Computed values

fergusonite YNbO4 [C2/c], -0.75% biaxial strain in the (010) plane by CHGNet 0.3.0 (machine-learned potential) → atomic volume 12.7 Å³ per atom; vs observed: unstrained YNbO4 (C2/c): volume = 12.22 Å³/atom (diffraction)